Comparing methods with experiment: lattice constant a

Ca3Fe2Si3O12 (Ia-3d)
- calculated, PBE+D3: 12.1 Å
- calculated, LAK: 12.12 Å
- calculated, GGA-PBEsol: 12.04 Å
- calculated, PBE0: 12.06 Å
- calculated, r2SCAN meta-GGA: 12.06 Å
- calculated, HSE06 hybrid DFT: 12.07 Å
- calculated, DFT-LDA: 11.9 Å
- calculated, GGA-PBE: 12.19 Å
- experiment: 12.048 Å (andradite, synthetic end member)
- experiment: 12.04 Å (garnet)
- experiment: 12.059 Å (andradite)
- experiment: 12.051 Å (andradite garnet, 100 K)

La2Al2I (P63/mmc)
- calculated, GGA-PBE: 4.398 Å
- calculated, GGA-PBEsol: 4.362 Å
- calculated, r2SCAN meta-GGA: 4.398 Å
- experiment: 4.372 Å (diffraction)

Heusler YPd2Pb (Fm-3m)
- calculated, GGA-PBEsol: 6.782 Å
- experiment: 6.778 Å (diffraction)
- experiment: 6.74 Å (powder X-ray diffraction)

Rb2MnCl4 (I4/mmm)
- calculated, HSE06 hybrid DFT: 5.084 Å
- calculated, GGA-PBEsol: 4.99 Å
- experiment: 5.051 Å (K2NiF4 type, X-ray powder diffraction)
- experiment: 5.05 Å (K2NiF4 type, listed as low-temperature structure)

SrAu3Ge (P4/nmm)
- calculated, r2SCAN meta-GGA: 6.32 Å
- experiment: 6.249 Å (110 K, diffraction)

Na3ScBr6 (P-31c)
- calculated, GGA-PBEsol: 7.27 Å
- experiment: 7.251 Å (diffraction)

NdTe (Fm-3m)
- calculated, GGA-PBE: 6.444 Å
- experiment: 6.3 Å (diffraction)

LuFe6Ge6 (P6/mmm)
- calculated, GGA-PBE: 5.076 Å
- experiment: 5.097 Å (powder X-ray diffraction)

beta-Na2ThF6
- calculated, r2SCAN meta-GGA: 5.946 Å
- calculated, HSE06 hybrid DFT: 6.015 Å
- experiment: 5.99 Å (β2-Na2ThF6 type)
- experiment: 5.977 Å (β2, hexagonal)

antiperovskite ZnCo3N
- calculated, GGA-PBE: 3.743 Å
- calculated, r2SCAN meta-GGA: 3.721 Å
- experiment: 3.764 Å

K3Sb (P63/mmc)
- calculated, HSE06 hybrid DFT: 6.086 Å
- calculated, r2SCAN meta-GGA: 6.076 Å
- calculated, GGA-PBEsol: 6.02 Å
- calculated, GGA-PBE: 6.108 Å
- calculated, DFT-LDA: 5.893 Å
- experiment: 6.025 Å (Na3As type)
- experiment: 6.037 Å (hexagonal)
- experiment: 6.03 Å (α)

U2RhC2 (I4/mmm)
- calculated, GGA-PBEsol: 3.419 Å
- experiment: 3.464 Å (filled MoSi2 type)